## tetragonal BaMoO4, -0.75% isotropic strain within the (001) plane
DFT (r2SCAN) results
volume: 16.6 A^3/atom
lab value: unstrained BaMoO4 (I41/a): volume = 16.67 Å³/atom (298 K, diffraction)

## rhombohedral HgS6SeZn6 in R3m, rhombohedral
DFT (r2SCAN) results
volume: 20.8 A^3/atom

## Cd0.9Mg0.1CN2 in R-3m, rhombohedral, random solid solution
DFT (r2SCAN) results
volume: 13.0 A^3/atom

## hcp Au in P6_3/mmc, hexagonal
EAM (force field) results
volume: 17.0 A^3/atom
lab value: volume = 17.77 Å³/atom (diffraction)